Calculated properties

At the r2SCAN level, rhombohedral Zn2InSbO6 in R3 shows an electron mass (in the ab plane) of 0.24 m_e and an electron mass (along c) of 0.23 m_e.
At the r2SCAN level, monoclinic NdMnO4 in P2_1/c (remark: 4f moments left out; the magnetic order is undecided) shows a net moment of 0.3 μB/atom.
According to r2SCAN, orthorhombic Y5RhAu2 in Pbam has an elastic constant (C11) of 76.3 GPa, an elastic constant (C12) of 55.8 GPa, an elastic constant (C13) of 68.0 GPa, an elastic constant (C22) of 108 GPa, an elastic constant (C23) of 63.3 GPa and an elastic constant (C33) of 110 GPa.
According to r2SCAN, monoclinic PbPuV2O8 in C2/m has an electron mass (at 2° from a) of 32 m_e and an electron mass (along b) of 39 m_e.
According to r²SCAN+rVV10, monoclinic Zr2TeS3 in C2/m (at 300 K) has a frequency below which heat is carried in 100 nm grains (50%) of 55 cm-1 and a frequency below which heat is carried in 100 nm grains (90%) of 127 cm-1.
At the HSE06 + spin-orbit coupling level, the InxGa1−xP (x = 0.125)/GaAs1−xPx (x = 0.6875) heterojunction (substrate: GaAs0.3125P0.6875(001)) shows an electron barrier from the first layer into the second of 0.063 eV, a hole barrier from the first layer into the second of -0.170 eV, a calculated first layer's gap of 2.163 eV and a calculated second layer's gap of 2.056 eV.
At the r²SCAN with HSE06 band edges level, TiH2 on β-Ga2O3(010) (remark: this method failed its lab check) shows an electron barrier of 0.14 eV and a hole barrier of 4.04 eV.
At the r²SCAN+rVV10 level, Pa-3 PtP2(100) on Fd-3m Ge(100) shows a work of separation of 1.85 J/m², a shortest distance across of 2.51 Å and an interface dipole of 0.98 eV.
At the GFN1-xTB (tight binding) level, Ga5AlP4As2 in P3m1 (-2% uniaxial strain along [11-20]) (remark: without LO-TO splitting) shows a top optical phonon of 386 cm-1.
At the r2SCAN level, monoclinic ZnC2O4 in P2_1/c shows an energy of formation of -1.3 eV/atom. Measurements on it find a formation enthalpy of -984.7 kJ/mol (powder).
According to r2SCAN, a Si-for-Al substitution next to a Zr-for-Al substitution in alpha-Al2O3 in R-3c (remark: some electrons of Si_Al–Zr_Al(-4) may be the host's own; some electrons of Si_Al(-3) may be the host's own) has a binding energy (positive if they attract) (Si_Al(-3) + Zr_Al(-1) → Si_Al–Zr_Al(-4)) of 2.07 eV.
At the r2SCAN level, orthorhombic La3Ir2Pt2Ge4 in Immm shows a wavelength (dip in reflectance) of 530 nm and a reflectance (dip in reflectance) of 39 %.
According to r2SCAN, In3Ga3P2Sb3As in P1 has a density of 5.286 g/cm³, a mean distance to the nearest neighbour of 2.542 Å, a lattice constant a of 6.031 Å, a lattice constant b of 6.081 Å, a lattice constant c of 9.526 Å and a mean distance from Sb to its 4 nearest neighbours of 2.707 Å.
According to r2SCAN, monoclinic Rb2AgF6 in C2/m has an energy above hull of 0.0 meV/atom, a cohesive energy of 3.09 eV/atom and a density of 4.40 g/cm³.
At the r²SCAN+rVV10 level, monoclinic CsNaZnTe2 in C2/c shows an energy of formation of -1.0 eV/atom.
At the r2SCAN level, monoclinic Ca3Si2O7 in P2_1/c shows a volume of 13 Å³/atom. As measured, it has a volume of 13.35 Å³/atom (diffraction).